Ti2AlCu in #123, constrained to the Ti2AlAg lattice by HSE12 → magnetic moment 0.5 Bohr magnetons per atom
Na2In2GeSe6 in Cc by r²SCAN+rVV10 → EFG tensor eigenvalue V_zz for Ge 1.36 ×10²¹ V/m², EFG asymmetry (Ge) 0.80, size of the Ge NMR quadrupolar coupling C_Q 6.46 MHz, highest Ge NQR frequency 1.02 MHz
trigonal Si3N4 (10-10)/tetragonal BaTiO3 (110) heterojunction by r²SCAN+rVV10 with HSE06 band edges → valence-band edge of Si3N4 above that of BaTiO3 2.16 eV, conduction-band edge of Si3N4 above that of BaTiO3 5.02 eV
Ta5B6 in Cmmm, (131) surface by DFT-r2SCAN → E_surf 3.0 J/m²
Zr4S7Se in Cm by DFT (LDA) → volume 21 Å^3/atom
ordered MoOBr0.5Cl2.5 in #4 by r²SCAN+U+rVV10 → calculated density 3.50 g/cm3, energy relative to competing phases 20 meV per atom
AuRhSe2 in P63/mmc by DFT (LDA) → volume 21 Å^3/atom
magnesium fluoride in #60, Y on the Mg site (Y_Mg), defect formation energy minimized over growth conditions by r²SCAN with HSE06 band edges (remark: further charges may be stable) → E_form at the VBM (q = +1) -6.18 eV
RbFe(HPO3)2 in P63mc by r²SCAN+U (remark: without LO-TO splitting) → highest-frequency Γ mode without LO–TO splitting 2560 1/cm
lanthanum tantalate in #61, Ta 4f photoelectron line, reference: tantalum, in space group 229 by DFT-r2SCAN → E_B measured from E_VBM 23.43 eV, core-level shift 1.83 eV, initial-state shift -0.01 eV, final-state contribution to the core-level shift 1.84 eV
CaY2O4 in #62 by DFT-HSE06 → theoretical band gap E_g 5.3 eV
Pd7AuGa2 in #139 by DFT-r2SCAN → interband contribution to ε_2 at 0.5 eV 36, interband contribution to ε_2 at 0.75 eV 32, interband contribution to ε_2 at 1 eV 33, interband contribution to ε_2 at 1.25 eV 26, interband contribution to ε_2 at 1.5 eV 22, interband contribution to ε_2 at 2 eV 16
Zn2BiI in #123 by TM → density of states N(E) averaged over approximately E_F ± 0.2 eV 0.316 states/eV per atom, average electron speed at the Fermi level 8.991 10⁵ m/s
plutonium trihydride in #164 by DFT-r2SCAN → density of states N(E) averaged over approximately E_F ± 0.4 eV 0.261 states/eV per atom, max. atomic spin moment m_s 4.862 Bohr magnetons
SrCu2O2 in I41/amd by r²SCANh → formation energy -1.5 eV/atom
KIBr6 in P1 by DFT-HSE06 → theoretical E_g (direct) 2.37 eV, theoretical E_g^SOC 2.23 eV, theoretical minimum direct band gap with spin-orbit coupling 2.31 eV
MgSiO3 in Pbcn by DD-RSH-CAM → theoretical band gap E_g 9.1 eV; vs expt.: MgSiO3 (enstatite, Pbca): band gap 8.8 eV (300 K, normal-incidence specular reflectance)
Co4ZnGa3 in P4/mmm by AM05 → volume 11 Å^3/atom
La2Pt4AgSb3 in #115 by DFT-r2SCAN → mean imaginary part of the interband dielectric function from 800 to 2500 nm 28
Li2NdErSe4 in #10 by DFT-r2SCAN → CBM effective mass 0.47 m0
dithallium tritelluride in #9 by r²SCAN+rVV10 → formation energy relative to the convex hull 43 meV per atom, energy of cohesion 2.62 eV/atom, calculated density 7.53 g/cm3, ΔE_f with SOC -0.132 eV/atom; vs expt.: density 7.988 g/cm³ (monoclinic, X-ray density, X-ray diffraction); Tl2Te3 (C2/c): formation enthalpy -90.2 kJ/mol, or -0.187 eV per atom (at 298 K, by electromotive force measurements)
Cu4Al in #198 by DFT-r2SCAN → a-axis lattice constant 6.250 Å, calculated density 7.649 g/cm3, mean distance to the closest neighbouring atom 2.448 Å, distance from aluminum to the closest atom in its first coordination shell 2.358 Å, distance from aluminum to the furthest atom in its first coordination sphere 2.648 Å
Sr2GaTcO6 in #225 by DFT-r2SCAN → Tc–O nearest-neighbor distance 1.95 Å, Ga–O nearest-neighbor distance 1.96 Å, Sr–O nearest-neighbor distance 2.76 Å
1M-K3Co(CN)6 by DFT-r2SCAN → mean Bader atomic volume of potassium 21.6 Å3, mean Bader atomic volume of cobalt 7.8 Å3, mean Bader atomic volume of carbon 10.9 Å3, mean Bader atomic volume of nitrogen 24.4 Å3